DFT results

Zn3MgSe4 (P-4m2, No. 115) / BLYP / volume: 25 Å³/atom
Mn6C2N (P-31m, No. 162) / DFT-r2SCAN / volume: 10 Å³/atom
Rh3GdSi2 (P6/mmm, No. 191) / DFT-r2SCAN / volume: 16 Å³/atom
Al4SeS5 (Cm, No. 8) / DFT (LDA) / volume: 19 Å³/atom
Ag3FeAs2O8 (C2/m, No. 12) / r2SCAN+U / volume: 13 Å³/atom
C54 titanium digermanide / DFT-PBEsol / volume: 15 Å³/atom [expt.: volume 15.97 Å³/atom (diffraction)]
SnSr2 (Fm-3m, No. 225) / PET-OMat-S (machine-learned potential) / volume: 43 Å³/atom [expt.: SnSr2 (Pnma): volume 37.94 Å³/atom (diffraction)]
PbIrBa (P4/nmm, No. 129) / SOGGA / volume: 28 Å³/atom
Zr3Sr2O8 (C2/m, No. 12), at 12 gigapascals / SevenNet-0+D3(BJ) (machine-learned potential) / volume: 14 Å³/atom
In2Ag3Ba2 (Cmcm, No. 63) / DFT-r2SCAN / volume: 29 Å³/atom
C2H4AgN3S2 (P21/c, No. 14) / r2SCAN+rVV10 / volume: 13 Å³/atom [expt.: volume 14.31 Å³/atom (diffraction)]
Rh2Sb (Fm-3m, No. 225) / MACE-MPA-0 (machine-learned potential) / volume: 18 Å³/atom [expt.: Rh2Sb (Pnma): volume 15.89 Å³/atom (diffraction)]
Np2HgCl7 (Cmmm, No. 65) / r2SCAN+rVV10 / volume: 31 Å³/atom
GaAlAu2SSe3 (P1, No. 1) / DFT (LDA) / volume: 22 Å³/atom
BiZn3 (P-1, No. 2) / r2SCAN+rVV10 / volume: 20 Å³/atom
Ti5Sc3N8 (R-3m, No. 166), +1% uniaxial deformation along [1-100] / DFT-r2SCAN / volume: 10 Å³/atom